Simulation summary

α-quartz silica, nearest-neighbor Cu_i–N_O pair by r2SCAN -> trap level Et − Ev (+1/+2) -0.11 eV, trap level Et − Ev (0/+1) 2.17 eV
amorphous O0.7143Ta0.2857, Cu_i center, mean over sites by HSE06 (remark: this method missed its lab check; a learned potential made the glass; only 1 of 6 sites gave a value) -> vertical CTL (0 → +1) vs. VBM 3.21 eV, vertical charge transition level below the CBM, charge 0 to +1 1.67 eV
NaIn3 [Pm-3m] by r2SCAN -> volume 25.1 Å^3/atom
Zn4MgS5 (11-20) [#156], terminated by Zn4MgS5 over Zn4MgS5 by r2SCAN -> out-of-plane displacement of outer magnesium atoms (positive away from the slab centre) -0.11 Å
Cs2NaLi3As2 [Pm] by r2SCAN+rVV10 -> Cs 5p electron count per atom (filled states) 5.9, mean energy of the filled cesium 5p states measured from the valence band edge -9.83 eV, As 4s electron count per atom (filled states) 1.7, mean energy of the filled arsenic 4s states measured from the valence band edge -9.04 eV, As 4p electron count per atom (filled states) 4.9, mean energy of the filled arsenic 4p states measured from the valence band edge -1.01 eV
calcium pyrotantalate [#12], Cl_O center, site 8j at 0.23 0.16 0.21 by r2SCAN with HSE06 band edges -> ZPL energy for hole capture by the 0 charge state 4.30 eV, lattice relaxation energy for hole capture by the 0 charge state 1.30 eV, ⟨ħω⟩ (h⁺ capture, initial q = 0) 58 meV, lower-bound Huang-Rhys factor for capture of a hole by the defect with charge 0 22.3, classical NMP hole-capture barrier (initial charge state 0) 1.73 eV, vertical emission energy for radiative hole capture by the 0 state 3.00 eV
vacancy-ordered double perovskite rubidium hexabromopalladate by r2SCAN + SOC (remark: The undoped crystal's own electrons and holes change the coefficient by 10 μV/K or more up to 10¹⁹ per cm³ at 600 K and up to 10²⁰ at 900 K, and the second set's often at heavier doping and lower temperature too. Those values, of which some even have their sign reversed, hang on the gap, and on giving electrons and holes the same relaxation time. r2SCAN usually makes a gap too narrow. HSE06 gives these bands a gap of 1.22 eV) -> Seebeck coefficient S of the undoped material at room temperature -486 μV/K, Seebeck coefficient S of the undoped material at 600 K -253 μV/K, Seebeck coefficient S of the undoped material at 900 K -182 μV/K
Ir2GaO6 [#150] by r2SCAN -> d ln M/d ln V 1.37, hydrostatic bulk modulus 248 GPa
C18H18N2O6 [P-1] by HSE06 -> theoretical band-gap energy 4.03 eV
BaGe2 [Pnma] by r2SCAN -> maximum phonon frequency 289 cm-1, mean phonon frequency 118 cm-1, Debye characteristic temperature from the first moment of the phonon spectrum 226 K, width of the largest phonon bandgap 66 cm-1, ZPE 21.9 meV/atom, constant-volume specific heat capacity at 298 K 0.256 J/(g K)
Zr2La2O5Se2 [#139], at 300 K by r2SCAN -> κL 6.8 W m⁻¹ K⁻¹, isotope-pure lattice thermal conductivity (LTC) 6.9 W m⁻¹ K⁻¹, κph with boundary scattering for 100 nm grains 4.5 W m⁻¹ K⁻¹, lattice thermal diffusivity (D_lat) 3.6 mm²/s, constant-volume heat capacity 1.88 MJ/(m³ K), anharmonic phonon linewidth as a percentage of phonon frequency (weighted by heat capacity) 2.1
amorphous Sn0.73Si0.27O2 by r2SCAN+rVV10 (remark: a learned potential made the glass) -> density (d) 5.264 g/cm^3, tensile modulus 97.654 GPa, average cation CN 5.271, average bond distance 1.968 Å, formation energy E_f -2.018 eV atom⁻¹
Sr2(C2HO4)2(C2O4)·2H2O [#14] by r2SCAN+rVV10 -> energy above the hull (EAH) 53 meV/atom, crystal binding energy relative to isolated atoms 5.27 eV atom⁻¹, theoretical density 2.65 g/cm^3
Ir3Fe [#194], on the lattice of MoIr3 by OFR2 -> total magnetic moment per atom 0.77 μB per atom
MoIn2O6 [#136] by r2SCAN -> n-type DOS effective mass 0.75 m_0, NC (300 K) 1.6e+19 cm⁻³, gap to the next-higher conduction band 1.10 eV, hole eff. mass 2.2 m_0, effective hole mass for density of states calculations 2.1 m_0, hole effective density of states (Nv) at room temperature 7.5e+19 cm⁻³
BaGa2Se4 [Cccm] by r2SCAN+rVV10 -> stiffness matrix element C11 84.0 GPa, stiffness matrix element C12 18.4 GPa, stiffness matrix element C13 17.1 GPa, stiffness matrix element C22 51.1 GPa, stiffness matrix element C23 19.7 GPa, stiffness matrix element C33 50.3 GPa
boron nitride [#194], H diffusing interstitially, hexagonal, 1- charge state by r2SCAN -> 2D migration barrier in the (0 0 1) plane 0.35 eV
Nb2FePtSn2 [I-42d], +3% biaxial strain in the (100) plane by r2SCAN -> lowest q = 0 optical phonon frequency ν_opt (minus sign if imaginary) 86.41 cm-1
Ga2SbP [#122], O_Sb center, in the growth that favours it most by r2SCAN with HSE06 band edges (remark: further charges may be stable) -> formation energy at the VBM for charge state +1 2.07 eV, formation energy at the VBM for charge state 0 2.81 eV, formation energy at the VBM for charge state -1 3.32 eV
luzonite-type Ga3InAs4, holes by r2SCAN + SOC (remark: The undoped crystal's own electrons and holes change the coefficient by 10 μV/K or more up to 10¹⁸ per cm³ at 600 K and up to 10¹⁹ at 900 K, and the second set's often at heavier doping and lower temperature too. Those values hang on the gap, and on giving electrons and holes the same relaxation time. r2SCAN usually makes a gap too narrow. HSE06 gives these bands a gap of 0.89 eV) -> 300 K Seebeck coefficient when doped to 1e+18 carriers per cubic centimeter 446 μV/K, 300 K Seebeck coefficient when doped to 1e+19 carriers per cubic centimeter 254 μV/K, 300 K Seebeck coefficient when doped to 1e+20 carriers per cubic centimeter 103 μV/K, 300 K Seebeck coefficient when doped to 1e+21 carriers per cubic centimeter 40 μV/K
Sn2Co2Hf7 [#44] by r2SCAN -> formation energy -0.28 eV atom⁻¹
Y2B3C2 [#65] by optB86b-vdW -> volume 12.0 Å^3/atom [measured: volume = 12.16 Å³/atom (diffraction)]
perovskite potassium copper fluoride [#140] by r2SCAN+U -> EFG tensor eigenvalue Vzz for K -0.089 ×10²¹ V/m², EFG asymmetry (K) 0.00, modulus of the potassium nuclear quadrupole coupling e²Qq/h 0.129 MHz, highest nuclear quadrupole resonance frequency of potassium 0.065 MHz, EFG tensor eigenvalue Vzz for Cu -21.9 ×10²¹ V/m², EFG asymmetry (Cu) 0.55
VKCsS3 [#12] by r2SCAN+rVV10 -> CBM effective mass 3.00 m_0
AlFe2Sb3O12 [#65] by r2SCAN+U -> volume 10.8 Å^3/atom
AlNi2Y [#51] by r2SCAN -> formation energy -0.52 eV atom⁻¹
CrWB [#62] by r2SCAN+rVV10 -> mean density of states in a window of roughly ±0.4 eV centred on EF 0.606 states/eV per atom
A15 IrMo3 by LAK -> mean density of states in a window of roughly ±0.2 eV centred on EF 1.044 states/eV per atom
NaBaHgAs [F-43m] by PBEsol -> volume 28.2 Å^3/atom
Ga2AuLa2 [#12] by r2SCAN -> plasma frequency 2.19 eV, √⟨v_F²⟩ 2.59 ×10⁵ m/s, interconnect figure of merit ρλ 29.2 ×10⁻¹⁶ Ω m², minimum plasma frequency 1.65 eV, ħω_p (max) 2.60 eV, best-axis ρλ 23.3 ×10⁻¹⁶ Ω m²
Zr4HfSc2 [#160] by r2SCAN -> total spin magnetization with SOC 0.25 μB per formula unit
MgAg2BaF6 [#14] by r2SCAN (remark: has imaginary modes) -> maximum imaginary frequency in the phonon spectrum (given as negative) -50 cm-1, maximum phonon frequency 525 cm-1, highest LO phonon frequency at Γ 525 cm-1